Calculated properties

- HfNi$_2$ [Fd$\bar{3}$m], on the lattice of HfW2: DFT-PBEsol largest local spin magnetic moment μ$_{spin}$ 0.000 Bohr magnetons
- InGaAl2O6 [R3, No. 146], substitutional W on the In site, 1 out of 4: DFT-PBE (remark: doubtful) largest local spin magnetic moment μ$_{spin}$ 2.168 Bohr magnetons
- (010)-oriented orthorhombic CoTe$_2$ surface [Pnnm], 9.4 Å film: DFT-PBEsol (remark: doubtful) largest local spin magnetic moment μ$_{spin}$ 0.099 Bohr magnetons
- ScFeNiSi$_3$ [I4/mmm]: DFT-PBE largest local spin magnetic moment μ$_{spin}$ 0.000 Bohr magnetons
- LaPdNiGe2 [P4/nmm]: DFT-PBE largest local spin magnetic moment μ$_{spin}$ 0.000 Bohr magnetons
- CrNiAs [P-62m]: AM05 largest local spin magnetic moment μ$_{spin}$ 2.863 Bohr magnetons [experiment: ordered moment 1.25 μB (powder, for Cr, neutron diffraction)]
- MnS [R$\bar{3}$m]: DFT-r2SCAN largest local spin magnetic moment μ$_{spin}$ 4.326 Bohr magnetons [experiment: MnS (α, Fm-3m): ordered moment 5 μB (for Mn, low temperature, neutron diffraction)]
- VTaO$_4$ [I4$_1$md]: LAK largest local spin magnetic moment μ$_{spin}$ 1.806 Bohr magnetons